{"compound": "Ir2ZrSi", "space_group": "P63/mmc", "method": "r2SCAN meta-GGA", "net magnetic moment [μB/atom]": 0.00}
{"compound": "orthorhombic WMoNSi", "space_group": "Pmm2", "method": "r2SCAN meta-GGA", "formation energy [eV/atom]": -0.12}
{"compound": "Cs3Er2Sb3", "space_group": "Pmmn", "method": "r2SCAN meta-GGA", "remark": "4f moments left out", "net magnetic moment [μB/atom]": 0.00}
{"compound": "orthorhombic LiAuSn", "space_group": "Pnma", "method": "r2SCAN meta-GGA", "volume [Å³/atom]": 20.1, "experimental value": "LiAuSn (P63/mmc): volume = 19.01 Å³/atom (diffraction)"}
{"compound": "monoclinic RbBrClF", "space_group": "P21/m", "method": "r2SCAN+rVV10", "density [g/cm³]": 3.63, "energy above competing phases [meV/atom]": 5, "cohesive energy [eV/atom]": 2.71}
{"compound": "orthorhombic PrOsIrB2", "space_group": "Fdd2", "method": "PBEsol, quasi-harmonic to first order", "mean linear thermal expansion at 300 K by PBEsol [10⁻⁶/K]": 5.2, "mean linear thermal expansion from 300 to 1000 K by PBEsol [10⁻⁶/K]": 6.0, "mean Grüneisen parameter at 300 K by PBEsol": 1.39}
{"compound": "hexagonal SrCdGe", "space_group": "P-6m2", "method": "DFT (PBEsol)", "lowest optical phonon at the zone centre (negative if imaginary) [cm⁻¹]": 47.87, "resistivity from phonons at 300 K (in the basal plane) [μΩ cm]": 78.90, "resistivity from phonons at 300 K (along c) [μΩ cm]": 95.63, "electron-phonon coupling constant λ": 0.573, "electrons' mean free path at 300 K [nm]": 3.528}
{"compound": "HfMoN", "space_group": "P3m1", "method": "DFT (PBEsol)", "density [g/cm³]": 11.87, "mean distance to the nearest neighbour [Å]": 2.144, "lattice constant a [Å]": 3.127, "lattice constant c [Å]": 4.765, "mean distance from the N site to its 6 nearest neighbours [Å]": 2.156}
{"compound": "tetragonal MnB2O4", "space_group": "I4122", "method": "r2SCAN+U+rVV10", "density [g/cm³]": 4.11, "energy above competing phases [meV/atom]": 202}
{"compound": "monoclinic Ba5SrO2(CO4)2", "space_group": "P21", "method": "GW (G0W0@r2SCAN)", "theoretical band gap [eV]": 5.98}
{"compound": "rock-salt cesium fluoride", "method": "DFT (PBE)", "bulk modulus [GPa]": 21, "experimental value": "bulk modulus = 23.5 GPa (NaCl structure, 298 K, adiabatic)"}
{"compound": "tetragonal Rb3Mg2H7", "space_group": "I4/mmm", "method": "r2SCAN+rVV10", "net magnetic moment [μB/atom]": 0.00}
{"compound": "monoclinic NaAlS2", "space_group": "C2/c", "method": "r2SCAN meta-GGA", "electronic permittivity": 3.90}
{"compound": "trigonal Ga3Sc2AlPN5", "space_group": "P3", "system": "under biaxial strain of +4.5% in the (11-20) plane, other dimensions fixed", "method": "MACE-MPA-0+D3(BJ) (machine-learned potential)", "energy relative to the unstrained cell [meV/atom]": 39.35, "mean in-plane stress, positive in tension [GPa]": 9.790}
{"compound": "orthorhombic Y3Ni3Ga", "space_group": "Cmcm", "method": "r2SCAN+rVV10", "theoretical band gap [eV]": 0.00}
{"compound": "orthorhombic LaTh2", "space_group": "Immm", "method": "linear response in PBEsol", "electron-phonon coupling λ": 0.90}